Calculated properties

r2SCAN meta-GGA gives orthorhombic bismuth titanate (#41) a calculated band gap of 2.91 eV. When Bi4Ti3O12 (Aea2) is measured, the band gap is 3.33 eV (orthorhombic layered perovskite (Aurivillius), powder, UV-vis diffuse reflectance spectroscopy). r2SCAN meta-GGA predicts that MnNi2InN (P4/mmm) has a permittivity at 633 nm (ε1) of 3.8 and a permittivity at 633 nm (ε2) of 16. r2SCAN meta-GGA gives YGeTaO6 (#102) a mean electron mass of 1.22 m_e. SCAN gives spinel CdCr2S4 (Fd-3m) a volume of 19.3 Å³/atom. Measurements on CdCr2S4 (Fd-3m) find a volume of 19.05 Å³/atom (diffraction). r2SCAN meta-GGA predicts that BaSn (#63) has an elastic constant (C44) of 12.3 GPa, an elastic constant (C55) of 32.8 GPa and an elastic constant (C66) of 12.8 GPa. r2SCAN with HSE06 band edges gives a missing Y atom (v_Y) in yttrium scandate (#185) (site 4b at 1/3 2/3 0.04, in the growth that favours it most) a formation energy with Fermi level at valence band top (charge -3) of 11.05 eV. r2SCAN+rVV10 predicts that C12H8CdN8S2 (#2) has a hole mass (at 15° from a) of 0.93 m_e and a hole mass (at 17° from the normal to the ac plane) of 3.9 m_e. r2SCAN meta-GGA predicts that AgCuPtO4 (C2/m) (at 600 K) has a lattice thermal conductivity within one 100 nm grain (a) of 1.8 W/(m K), a lattice thermal conductivity within one 100 nm grain (b) of 3.7 W/(m K) and a lattice thermal conductivity within one 100 nm grain (c) of 1.7 W/(m K). LDA (VWN) predicts that η-AuSn4 (Ccce) has a density of states within about 0.2 eV of the Fermi level of 0.453 states/eV per atom. r2SCAN meta-GGA gives Ca3Cu7Zn2 (#166) a shear modulus of 25.6 GPa, a Young's modulus of 69.5 GPa, a Poisson ratio of 0.36, a density of 5.92 g/cm³, a hydrostatic bulk modulus of 80.0 GPa and a universal anisotropy index of 0.39. r2SCAN meta-GGA gives Mg4NiPt5 (#123) a mean Bader charge (Mg) of 1.62 e, a mean Bader charge (Ni) of 0.47 e and a mean Bader charge (Pt) of -1.39 e. r2SCAN meta-GGA gives YRh4Ga2 (Pnma) a states at the Fermi level per eV per atom of its element (Y 4d) of 0.22, a states at the Fermi level per eV per atom of its element (Rh 4d) of 0.62, a states at the Fermi level per eV per atom of its element (Ga 4s) of 0.043 and a states at the Fermi level per eV per atom of its element (Ga 4p) of 0.20. r2SCAN+rVV10 predicts that BaWO4(001) (I41/a)/LaAlO3(01-12) (R-3c) has a shortest distance across of 2.00 Å. r2SCAN with HSE06 band edges predicts that a C-on-O substitution (C_O) in alpha-PbO2-type germania (#60) (remark: further charges may be stable) has a transition level above valence band (+1/0) of 2.28 eV, a transition level below conduction band (+1/0) of 1.70 eV, a transition level above valence band (0/-1) of 3.08 eV and a transition level below conduction band (0/-1) of 0.89 eV. HSE06 hybrid DFT gives Cu2MgRh4S8 (#166) a calculated band gap of 0.97 eV. r2SCAN+SOC predicts that HfZr3In4N8 (#107) (remark: doubtful: it includes the strain energy of another functional's geometry) has an energy of mixing from HfInN2 and ZrInN2 in the P4/nmm structure of -0.666 meV/atom. r2SCAN meta-GGA predicts that CuMg2TeO6 (#1) has an elastic constant (C11) of 280 GPa, an elastic constant (C12) of 119 GPa, an elastic constant (C13) of 96.3 GPa, an elastic constant (C22) of 232 GPa, an elastic constant (C23) of 83.6 GPa and an elastic constant (C33) of 251 GPa. HSE06 hybrid DFT gives Al2Ni3As (#166) (remark: doubtful: the average over energy may be far from the value at the Fermi level itself, and can even change the other way) a density of states within about 0.2 eV of the Fermi level of 0.257 states/eV per atom. r2SCAN meta-GGA predicts that Ca3Ti2O7 (Imm2) (remark: without LO-TO splitting) has a top optical phonon of 746 cm-1. r2SCAN meta-GGA gives Ag4Fe2Sn2Se7S (#6) (remark: not the ground state; doubtful: it includes the strain energy of another functional's geometry) an energy of formation of -0.31 eV/atom. DFT (PBEsol) predicts that the (001) surface of CsBeF3 (P212121) (6.5 Å film) has a mean distance to the nearest neighbour of 1.823 Å, a distance between the film's outermost nuclei of 3.949 Å and a shortest distance between two atoms of 1.511 Å. DFT-LDA gives a neutral missing Zn atom (v_Zn) (site 3 of 3) in ordered Cd0.625Zn0.375S (#156) (48-atom cell, from the pure elements) (remark: doubtful: it includes the strain energy of another functional's geometry) a defect formation energy of 4.15 eV. r2SCAN meta-GGA predicts that Sc3Ni4Ge2Si2 (#71) has a mean interband ε2 from 800 to 2500 nm of 21. r2SCAN meta-GGA predicts that MgNb2O4 (0 1 0) (#58) has a surface ionization energy of 2.56 eV.